Computed values

[Boltzmann equation in PET-MAD, on a structure that the potential relaxed and DFT didn't] monoclinic HfO4Pb (P2/m, No. 10), temperature: 300: mean lattice thermal conductivity at 300 K by the Boltzmann equation in a learned potential = 11.97 W/(m K), lattice thermal conductivity in its best direction at 300 K by the Boltzmann equation in a learned potential = 14.38 W/(m K), lattice thermal conductivity in its worst direction at 300 K by the Boltzmann equation in a learned potential = 9.57 W/(m K), ratio of the best direction's lattice thermal conductivity to the worst's at 300 K by the Boltzmann equation in a learned potential = 1.50, mean lattice thermal conductivity with one isotope of each element at 300 K by the Boltzmann equation in a learned potential = 12.01 W/(m K), mean width of the phonons, as a share of their frequency, at 300 K by the Boltzmann equation in a learned potential = 1.67 %
[Boltzmann equation in PET-MAD, on a structure that the potential relaxed and DFT didn't] rhombohedral Al6BaO12Ti (R-3, No. 148), temperature: 300: mean lattice thermal conductivity at 300 K by the Boltzmann equation in a learned potential = 6.10 W/(m K), lattice thermal conductivity in its best direction at 300 K by the Boltzmann equation in a learned potential = 6.12 W/(m K), lattice thermal conductivity in its worst direction at 300 K by the Boltzmann equation in a learned potential = 6.07 W/(m K), ratio of the best direction's lattice thermal conductivity to the worst's at 300 K by the Boltzmann equation in a learned potential = 1.01, mean lattice thermal conductivity with one isotope of each element at 300 K by the Boltzmann equation in a learned potential = 6.14 W/(m K), mean width of the phonons, as a share of their frequency, at 300 K by the Boltzmann equation in a learned potential = 1.63 %
[Boltzmann equation in PET-MAD, on a structure that the potential relaxed and DFT didn't] hexagonal NaPSn (P6_3mc, No. 186), temperature: 300: mean lattice thermal conductivity at 300 K by the Boltzmann equation in a learned potential = 5.26 W/(m K), lattice thermal conductivity in its best direction at 300 K by the Boltzmann equation in a learned potential = 6.80 W/(m K), lattice thermal conductivity in its worst direction at 300 K by the Boltzmann equation in a learned potential = 2.19 W/(m K), ratio of the best direction's lattice thermal conductivity to the worst's at 300 K by the Boltzmann equation in a learned potential = 3.10, mean lattice thermal conductivity with one isotope of each element at 300 K by the Boltzmann equation in a learned potential = 5.58 W/(m K), mean width of the phonons, as a share of their frequency, at 300 K by the Boltzmann equation in a learned potential = 2.80 %
[Boltzmann equation in PET-MAD, on a structure that the potential relaxed and DFT didn't] triclinic La10O10Se9 (P-1, No. 2), temperature: 300: mean lattice thermal conductivity at 300 K by the Boltzmann equation in a learned potential = 1.79 W/(m K), lattice thermal conductivity in its best direction at 300 K by the Boltzmann equation in a learned potential = 2.22 W/(m K), lattice thermal conductivity in its worst direction at 300 K by the Boltzmann equation in a learned potential = 1.02 W/(m K), ratio of the best direction's lattice thermal conductivity to the worst's at 300 K by the Boltzmann equation in a learned potential = 2.18, mean lattice thermal conductivity with one isotope of each element at 300 K by the Boltzmann equation in a learned potential = 1.80 W/(m K), mean width of the phonons, as a share of their frequency, at 300 K by the Boltzmann equation in a learned potential = 2.63 %
[Boltzmann equation in PET-MAD, on a structure that the potential relaxed and DFT didn't] trigonal AlO3Sn (P-31m, No. 162), temperature: 300: mean lattice thermal conductivity at 300 K by the Boltzmann equation in a learned potential = 17.26 W/(m K), lattice thermal conductivity in its best direction at 300 K by the Boltzmann equation in a learned potential = 19.37 W/(m K), lattice thermal conductivity in its worst direction at 300 K by the Boltzmann equation in a learned potential = 13.04 W/(m K), ratio of the best direction's lattice thermal conductivity to the worst's at 300 K by the Boltzmann equation in a learned potential = 1.49, mean lattice thermal conductivity with one isotope of each element at 300 K by the Boltzmann equation in a learned potential = 17.55 W/(m K), mean width of the phonons, as a share of their frequency, at 300 K by the Boltzmann equation in a learned potential = 1.30 %
[Boltzmann equation in PET-MAD, on a structure that the potential relaxed and DFT didn't] rhombohedral Ca4CdSe5 (R3m, No. 160), temperature: 300: mean lattice thermal conductivity at 300 K by the Boltzmann equation in a learned potential = 3.61 W/(m K), lattice thermal conductivity in its best direction at 300 K by the Boltzmann equation in a learned potential = 4.35 W/(m K), lattice thermal conductivity in its worst direction at 300 K by the Boltzmann equation in a learned potential = 2.14 W/(m K), ratio of the best direction's lattice thermal conductivity to the worst's at 300 K by the Boltzmann equation in a learned potential = 2.03, mean lattice thermal conductivity with one isotope of each element at 300 K by the Boltzmann equation in a learned potential = 3.70 W/(m K), mean width of the phonons, as a share of their frequency, at 300 K by the Boltzmann equation in a learned potential = 1.57 %
[Boltzmann equation in PET-OMat, on a structure that the potential relaxed and DFT didn't] monoclinic CuO4Pd3 (C2, No. 5), temperature: 300: mean lattice thermal conductivity at 300 K by the Boltzmann equation in a learned potential = 30.46 W/(m K), lattice thermal conductivity in its best direction at 300 K by the Boltzmann equation in a learned potential = 34.91 W/(m K), lattice thermal conductivity in its worst direction at 300 K by the Boltzmann equation in a learned potential = 27.57 W/(m K), ratio of the best direction's lattice thermal conductivity to the worst's at 300 K by the Boltzmann equation in a learned potential = 1.27, mean lattice thermal conductivity with one isotope of each element at 300 K by the Boltzmann equation in a learned potential = 32.00 W/(m K), mean width of the phonons, as a share of their frequency, at 300 K by the Boltzmann equation in a learned potential = 0.70 %
[Boltzmann equation in PET-MAD, on a structure that the potential relaxed and DFT didn't] Cu3NbS4 (P-43m), temperature: 300: mean lattice thermal conductivity at 300 K by the Boltzmann equation in a learned potential = 3.67 W/(m K), lattice thermal conductivity in its best direction at 300 K by the Boltzmann equation in a learned potential = 3.67 W/(m K), lattice thermal conductivity in its worst direction at 300 K by the Boltzmann equation in a learned potential = 3.67 W/(m K), ratio of the best direction's lattice thermal conductivity to the worst's at 300 K by the Boltzmann equation in a learned potential = 1.00, mean lattice thermal conductivity with one isotope of each element at 300 K by the Boltzmann equation in a learned potential = 3.70 W/(m K), mean width of the phonons, as a share of their frequency, at 300 K by the Boltzmann equation in a learned potential = 2.90 % [measured: thermal conductivity 2.71 W/(m K) (polycrystal, 323 K, laser flash)]
[Boltzmann equation in PET-MAD, on a structure that the potential relaxed and DFT didn't] tetragonal copper indium selenide (I-42d, No. 122), temperature: 300: mean lattice thermal conductivity at 300 K by the Boltzmann equation in a learned potential = 5.97 W/(m K), lattice thermal conductivity in its best direction at 300 K by the Boltzmann equation in a learned potential = 6.08 W/(m K), lattice thermal conductivity in its worst direction at 300 K by the Boltzmann equation in a learned potential = 5.76 W/(m K), ratio of the best direction's lattice thermal conductivity to the worst's at 300 K by the Boltzmann equation in a learned potential = 1.05, mean lattice thermal conductivity with one isotope of each element at 300 K by the Boltzmann equation in a learned potential = 6.00 W/(m K), mean width of the phonons, as a share of their frequency, at 300 K by the Boltzmann equation in a learned potential = 4.60 % [measured: thermal conductivity 4.6 W/(m K) (300 K)]
[Boltzmann equation in PET-MAD, on a structure that the potential relaxed and DFT didn't] tetragonal lanthanum orthovanadate (I4_1/amd, No. 141), temperature: 300: mean lattice thermal conductivity at 300 K by the Boltzmann equation in a learned potential = 7.26 W/(m K), lattice thermal conductivity in its best direction at 300 K by the Boltzmann equation in a learned potential = 10.22 W/(m K), lattice thermal conductivity in its worst direction at 300 K by the Boltzmann equation in a learned potential = 5.78 W/(m K), ratio of the best direction's lattice thermal conductivity to the worst's at 300 K by the Boltzmann equation in a learned potential = 1.77, mean lattice thermal conductivity with one isotope of each element at 300 K by the Boltzmann equation in a learned potential = 7.27 W/(m K), mean width of the phonons, as a share of their frequency, at 300 K by the Boltzmann equation in a learned potential = 2.01 %
[Boltzmann equation in PET-MAD, on a structure that the potential relaxed and DFT didn't] cubic AsSc3Te3 (I4_132, No. 214), temperature: 300, grain: 20 (remark: without scattering by electrons): mean lattice thermal conductivity at 300 K by the Boltzmann equation in a learned potential = 3.31 W/(m K), lattice thermal conductivity in its best direction at 300 K by the Boltzmann equation in a learned potential = 3.31 W/(m K), lattice thermal conductivity in its worst direction at 300 K by the Boltzmann equation in a learned potential = 3.31 W/(m K), ratio of the best direction's lattice thermal conductivity to the worst's at 300 K by the Boltzmann equation in a learned potential = 1.00, mean lattice thermal conductivity with one isotope of each element at 300 K by the Boltzmann equation in a learned potential = 3.34 W/(m K), lattice thermal conductivity along a at 300 K by the Boltzmann equation in a learned potential = 3.31 W/(m K)
[Boltzmann equation in PET-MAD, on a structure that the potential relaxed and DFT didn't] orthorhombic BaPdTe2 (Cmcm, No. 63), temperature: 300: mean lattice thermal conductivity at 300 K by the Boltzmann equation in a learned potential = 0.71 W/(m K), lattice thermal conductivity in its best direction at 300 K by the Boltzmann equation in a learned potential = 0.80 W/(m K), lattice thermal conductivity in its worst direction at 300 K by the Boltzmann equation in a learned potential = 0.59 W/(m K), ratio of the best direction's lattice thermal conductivity to the worst's at 300 K by the Boltzmann equation in a learned potential = 1.35, mean lattice thermal conductivity with one isotope of each element at 300 K by the Boltzmann equation in a learned potential = 0.72 W/(m K), mean width of the phonons, as a share of their frequency, at 300 K by the Boltzmann equation in a learned potential = 4.40 %